| formula | symmetry | case | theory | remark | result | experimental value |
|---|---|---|---|---|---|---|
| GdFe4B | P6/mmm | 155Gd Mössbauer spectroscopy | DFT-r2SCAN | - | mean isomer shift against a source in SmPd3 0.19 mm/s | - |
| CaLaBiFeO6 | Pc | at 300 K | r2SCAN+U | - | cubic forces at classical thermal displacements percent of harmonic 18; four phonon percent of heat carrying phonons scattering 9; tunnelling percent of conductivity 35 | - |
| Mg2SnBeSe4 | C2/m | - | DFT-r2SCAN | - | volume 21 Å³/atom | - |
| Ag2HgSeI2 | Cmc2_1 | - | r2SCAN+rVV10 | - | energy of formation -0.3 eV/atom | - |
| stannite-type Cu2MgSnSe4 | - | p-type transport | r2SCAN + spin-orbit coupling | The undoped crystal's own electrons and holes change the coefficient by 10 μV/K or more up to 10¹⁸ per cm³ at 300 K, up to 10¹⁹ at 600 K and up to 10²⁰ at 900 K, and the second set's often at heavier doping and lower temperature too. Those values, of which some even have their sign reversed, hang on the gap, and on giving electrons and holes the same relaxation time. r2SCAN usually makes a gap too narrow. HSE06 gives these bands a gap of 0.91 eV | highest power factor over relaxation time (with a coefficient of at least 100 microvolt per K, 300 K) 15 ×10¹⁰ W/(m K² s) | - |
| Bi2O2Se | C2/c | - | r2SCAN+rVV10 | - | electron mass (at 11° from c) 0.20 m_e; electron mass (at 11° from the normal to the bc plane) 0.32 m_e; electron mass (along b) 0.60 m_e | Bi2O2Se (body-centred tetragonal, I4/mmm): electron mass = 0.14 m_e (single crystal, in the basal plane, 10 K, ARPES) |
| ScPt3Zn2 | P4/mmm | - | DFT-r2SCAN | - | interband ε2 (0.5 eV) 39; interband ε2 (0.75 eV) 35; interband ε2 (1 eV) 32; interband ε2 (1.25 eV) 41; interband ε2 (1.5 eV) 34; interband ε2 (2 eV) 22 | - |
| Sr3Al3Si2SbO14 | P321 | -1.5% biaxial strain in the (0001) plane | DFT-r2SCAN | - | energy relative to the unstrained cell 3.779 meV/atom; mean in-plane stress, positive in tension -2.936 GPa | - |
| AgI | Fm-3m | - | AFQMC | - | cohesive energy 2.453 eV/atom | AgI (phase not stated): cohesive energy = 2.3 eV per atom |
| I-42d CuBSe2(101) on P63/mmc MoTe2(0001) | - | - | r2SCAN+rVV10 | - | work of separation 0.426 J/m²; shortest distance across 2.62 Å; interface dipole 0.374 eV | - |
| Ga2NAs | P-4m2 | - | DFT-PBEsol | - | lowest optical phonon at the zone centre (negative if imaginary) 59.28 cm⁻¹ | - |
| HoB | Cmcm | - | r2SCAN+rVV10 | 4f moments left out | net moment 0.0 μB/atom | - |
| Fe8GaGe2 | Immm | - | DFT-r2SCAN | - | mean Bader charge (Fe) 0.13 e; mean Bader charge (Ga) -0.09 e; mean Bader charge (Ge) -0.47 e | - |
| Sr3Pd2Ag4 | C2/m | - | DFT-r2SCAN | - | colour CIELAB (L*) 79; colour CIELAB (a*) -1; colour CIELAB (b*) 7; colour CIELAB (C*) 7 | - |
| V2Cr4Ga3N3 | Cmcm | - | DFT-r2SCAN | - | density 6.60 g/cm³; energy above competing phases 49 meV/atom; cohesive energy 4.46 eV/atom; states at Fermi level 0.29 per eV per atom | - |
| ZrAuSb2 | Amm2 | - | DFT-r2SCAN | - | reflectance (450 nm) 49 %; reflectance (550 nm) 54 %; reflectance (633 nm) 55 %; reflectance (650 nm) 56 % | - |
| Ba8N2S | C2/m | - | r2SCAN+rVV10 | - | field gradient's asymmetry (N) 0.05; field gradient's asymmetry (S) 0.18 | - |
| Zn2TiGeO6 | R3 | - | DFT-r2SCAN | - | static permittivity 28 | - |
| BaLaSb2Se6 | P2_1/c | - | r2SCAN+rVV10 | - | band centre from the valence band top (filled shells, Sb 5s) -8.69 eV; electrons per atom (filled shells, Sb 5p) 2.5; electrons per atom (filled shells, Se 4p) 4.6; band centre from the valence band top (filled shells, Se 4p) -2.71 eV | - |
| MgGeN2 | I-42d | - | DFT-r2SCAN | signs depend on the cell's orientation | piezoelectric stress coefficient (e14) 0.48 C/m²; piezoelectric stress coefficient (e36) 0.90 C/m² | - |
| SnTeSe3 | P6_3mc | - | r2SCAN+rVV10 | has imaginary modes; without LO-TO splitting | top optical phonon 211 cm-1 | - |
| ZnIn2Te4 | P-42m | - | r2SCAN + spin-orbit coupling | The undoped crystal's own electrons and holes change the coefficient by 10 μV/K or more up to 10¹⁸ per cm³ at 900 K, and the second set's often at heavier doping and lower temperature too. Those values hang on the gap, and on giving electrons and holes the same relaxation time. r2SCAN usually makes a gap too narrow. HSE06 gives these bands a gap of 1.23 eV | undoped carriers of each sign (600 K) 3.1e+15 per cm³; undoped carriers of each sign (900 K) 1.5e+17 per cm³ | - |
| Li8N2Te | I4_1md | interstitial nitrogen (N_i) | DFT-HSE06 | further charges may be stable | transition level above valence band (+1/0) 1.49 eV; transition level below conduction band (+1/0) 1.90 eV; transition level above valence band (0/-1) 2.25 eV; transition level below conduction band (0/-1) 1.13 eV; transition level above valence band (-1/-3) 3.04 eV; transition level below conduction band (-1/-3) 0.35 eV | - |
| TiNi5 | Cmmm | +1.5% biaxial strain in the (001) plane | DFT-PBEsol | - | theoretical band gap 0.0 eV | - |